Y2Co5Ni12 (R-3m)
functional: r²SCAN
E above hull: 37 meV atom⁻¹
atomisation energy per atom: 4.77 eV/atom
DOS at E_F: 0.85 per eV per atom
bare electronic specific heat coefficient γ: 38.2 mJ/(mol K²)
ρ_calc: 8.30 g cm⁻³

BiCa4SbN (I4mm)
functional: r²SCAN+rVV10
E above hull: 64 meV atom⁻¹
atomisation energy per atom: 3.87 eV/atom
DOS at E_F: 0.40 per eV per atom
bare electronic specific heat coefficient γ: 6.65 mJ/(mol K²)
ρ_calc: 4.57 g cm⁻³
formation enthalpy with spin-orbit coupling: -1.168 eV/atom

Cs3Ag2PbCl9 (P-3m1)
functional: r²SCAN+rVV10
E above hull: 13 meV atom⁻¹
atomisation energy per atom: 3.11 eV/atom
DOS at E_F: 0.31 per eV per atom
bare electronic specific heat coefficient γ: 10.8 mJ/(mol K²)
ρ_calc: 4.38 g cm⁻³
formation enthalpy with spin-orbit coupling: -1.524 eV/atom

MnNb2Si2 (C2/m)
functional: r²SCAN
E above hull: 73 meV atom⁻¹
atomisation energy per atom: 5.64 eV/atom
DOS at E_F: 0.35 per eV per atom
bare electronic specific heat coefficient γ: 4.20 mJ/(mol K²)
ρ_calc: 6.70 g cm⁻³

MgCuRb2F6 (P4/mmm)
functional: r²SCAN
E above hull: 25 meV atom⁻¹
atomisation energy per atom: 4.17 eV/atom
DOS at E_F: 0.12 per eV per atom
bare electronic specific heat coefficient γ: 2.8 mJ/(mol K²)
ρ_calc: 4.59 g cm⁻³

ScSb (Pm-3m)
functional: r²SCAN
E above hull: 452 meV atom⁻¹
atomisation energy per atom: 3.95 eV/atom
DOS at E_F: 0.78 per eV per atom
bare electronic specific heat coefficient γ: 3.66 mJ/(mol K²)
ρ_calc: 5.84 g cm⁻³
formation enthalpy with spin-orbit coupling: -0.670 eV/atom
experiment: ScSb (Fm-3m): cohesive energy = 774 kJ/mol (heats of formation), formation enthalpy = -224 kJ/mol (298 K, direct synthesis calorimetry)

GaIn2Ca7 (C2/c)
functional: r²SCAN
E above hull: 68 meV atom⁻¹
atomisation energy per atom: 2.58 eV/atom
DOS at E_F: 0.45 per eV per atom
bare electronic specific heat coefficient γ: 10.7 mJ/(mol K²)
ρ_calc: 2.90 g cm⁻³

SmPdSi (Pnma)
functional: r²SCAN
E above hull: 36 meV atom⁻¹
DOS at E_F: 0.56 per eV per atom
bare electronic specific heat coefficient γ: 3.99 mJ/(mol K²)
ρ_calc: 8.04 g cm⁻³